Simulation summary

crystal	symmetry	system	method	remark	result	measured
Ca6GaAl	I4/mmm	-	DFT (r2SCAN)	-	bulk modulus B0 25 GPa	-
Ca3In2P4	Pnnm	calculated at 600 K	DFT (r2SCAN)	-	frequency at which the normalised accumulated lattice thermal conductivity for 100 nm crystallites reaches 50% 51 1/cm; frequency at which the normalised accumulated lattice thermal conductivity for 100 nm crystallites reaches 90% 218 1/cm	-
Li4GeTcO6	C2	-	hybrid DFT (HSE06)	-	calculated lowest direct bandgap 3.44 eV	-
HfZr2Rh2PdAl3	Amm2	-	DFT (r2SCAN)	-	ρλ product along the least favorable axis 42.7 ×10⁻¹⁶ Ω m²	-
cubic gallium antimonide (111)A/hexagonal molybdenum diselenide (0001) heterojunction	-	-	r²SCAN+rVV10 with HSE06 band edges	-	valence-band offset (GaSb minus MoSe2) 1.14 eV; conduction-band offset (GaSb minus MoSe2) 0.35 eV	-
Li2OsO4	P-1	-	DFT (r2SCAN)	-	average Bader volume of Li 3.1 Å3; average Bader volume of Os 10.4 Å3; average Bader volume of O 14.1 Å3	-
Li4MgAu	P6/mmm	-	DFT (r2SCAN)	-	volume 16.8 Å³/atom	-
C12H9FOS2	P21	-	r²SCAN+rVV10	-	distance to the convex hull 222 meV/atom; E_coh per atom 5.06 eV/atom; crystallographic density Dx 1.57 g/cm3	-
CdZnSb2	P21/c	-	hybrid DFT (HSE06)	-	calculated lowest direct bandgap 0.58 eV	-
BaSrRhSi	R3m	-	LAK	-	calculated Eg 0.00 eV	-
GaBr	C2/m	-	r²SCAN+rVV10	-	b-axis hole mass mh,b 0.070 m0; valence-band hole effective mass at an angle of 6° to a 1.0 m0; mh* (6° from c*) 3.6 m0	-
Zr5Ge2As	I4/mcm	-	DFT (r2SCAN)	-	density of states at the Fermi level 0.69 per eV per atom	-
TlCr(SO4)2	P-3	-	r²SCAN+U	-	in-plane electron effective mass m*ab 24 m0; electron effective mass along the c axis 40 m0	-
Tl2GeClBr3	Immm	-	rSCAN	-	effective mass of electrons 0.16 m0	-
C11H18INO6	P21	-	r²SCAN+rVV10	-	distance to the convex hull 214 meV/atom; E_coh per atom 4.46 eV/atom; crystallographic density Dx 1.85 g/cm3; ΔHf (incl. SOC) -0.403 eV/atom	-
W3Ir5	Amm2	-	DFT (LDA)	-	density of states N(E) averaged over approximately EF ± 0.2 eV 0.575 states/eV per atom	-
Mg4Te3Se	P-4m2	holes	PBEsol on HSE06 bands + spin-orbit coupling	-	maximum phonon energy 38 meV	-
lanthanum fluoride selenide	P-6m2	holes	r²SCAN + spin-orbit coupling	-	(S²σ/τ)_max at T = 300 K subject to abs(S) ≥ 100 μV/K 6.0 ×10¹⁰ W/(m K² s)	-
Mn2Ni2GeSi	Pmc21	-	DFT (r2SCAN)	-	volume 12.6 Å³/atom	-
TaV4Fe5	P4/mmm	-	DFT (r2SCAN)	-	calculated band gap with SOC 0.00 eV	-
C26H16	P-1	under an applied pressure of 1.5 GPa	DFT (LDA)	-	volume 7.7 Å³/atom	C26H16 (P-1) at ambient pressure: volume = 9.28 Å³/atom (123 K, diffraction)
RbLiFe2I8	P-3	-	r²SCAN+U+rVV10	-	abs(m_spin) on Fe (SOC) 3.80 Bohr magnetons	-
BeCu2SiS4	I-42m	+3% biaxial strain in the (100) plane, other dimensions held	HSE03	-	calculated lowest direct bandgap 2.397 eV	-
NaCl-type magnesium selenide	-	-	DFT (r2SCAN)	-	G-modulus 47 GPa; Young's modulus 113 GPa	-
hexagonal zinc indium sulfide	P-3m1	-	r²SCAN+rVV10	-	calculated Eg 0.51 eV	ZnIn2S4 (phase not stated): band gap = 2.2 eV
Lu3AgO6	P-1	-	DFT (PBEsol)	doubtful	static εr 16.9	-
FeCo2B	Pnma	-	DFT (r2SCAN)	-	maximum local magnetic moment 2.79 Bohr magnetons; saturation magnetisation μ_0M_s 1.70 T; absolute spin polarisation at the Fermi level 55 %; energy change from FM to the most stable non-FM ordering 164.8 meV per magnetic atom	-
ZrNbGe	I4/mmm	-	DFT (r2SCAN)	-	elastic stiffness constant C11 200 GPa; elastic stiffness constant C12 165 GPa; elastic stiffness constant C13 84.0 GPa; elastic stiffness constant C33 305 GPa; elastic stiffness constant C44 81.5 GPa; elastic stiffness constant C66 137 GPa	-
(112)-oriented In3GaN4 surface	I-42m	-	r²SCAN+rVV10	may be polar	surface energy 2.45 J/m2	-
Ta3ZrC4	Pmmm	-	hybrid DFT (HSE06)	-	density of states N(E) averaged over approximately EF ± 0.2 eV 0.266 states/eV per atom; Hill shear modulus 234.2 GPa; Young's modulus E in the Hill approximation 565.1 GPa; Poisson's ratio from the Hill-averaged bulk and shear moduli 0.207; polycrystalline longitudinal elastic wave velocity vl 7.143 km s⁻¹; polycrystalline shear wave velocity 4.343 km s⁻¹	-
rock salt lutetium nitride	-	-	DFT (r2SCAN)	-	mean phonon frequency 292 1/cm; Debye characteristic temperature from the first moment of the phonon spectrum 560 K; widest gap in the phonon density of states 0 1/cm; vibrational zero-point energy 54.3 meV/atom; constant-volume specific heat (Cv, 298 K) 0.218 J/g·K	-
Li2PaUO6	R-3	-	DFT (r2SCAN)	-	ΔE to next VB (same spin) 1.89 eV; absolute VBM↑–VBM↓ separation 1.86 eV	-